Calculated properties

formula  space group  system  observed  theory  remark  calculated bandgap [eV]
GaAl2As3  Pmn21  (100) surface, 8.0 Å film  -  HISS  -  2.03
intermetallic Sc4RuCo  I422  -  -  HSE03  -  0.00
IrSiTe  P2_1/c  (100) slab, thickness t = 17.3 Å  -  HSE06  -  0.92
ordered ZnTe0.75Se0.25  Amm2  -  -  PBEsol  -  0.89
intermetallic MgTaRuIr  F-43m  -  -  PBEsol  -  0.00
SrMnTeO6  P312  -  -  PBEsol+SOC  -  1.17
wurtzite AlSb  P63mc  -  AlSb (F-43m): band gap = 1.68 eV (27 K)  HSE06+D3  -  1.64
calcium lanthanum yttrium antimonide CaLaY2Sb4  P2/m  -  -  r2SCAN+rVV10  -  0.00
strontium metavanadate (SrV2O6)  Pnma  -  -  DD-RSH-CAM with spin-orbit coupling  -  5.74
zinc-blende Ge0.5Si0.5  -  -  Ge0.5Si0.5 (alloy, amorphous): optical gap = 1.43 eV (film, hydrogenated a-Si,Ge:H, about 50 at.% Ge, magnetron sputtered, Tauc plot)  HSE06+D3  -  1.05
erbium disilicide (ErSi2)  Cmcm  -  -  r2SCAN  4f levels left out  0.00
chalcopyrite CdGeAs2  I-42d  at 0.5 GPa  CdGeAs2 (I-42d) at ambient pressure: band gap = 0.57 eV  evGW@r2SCAN  -  0.53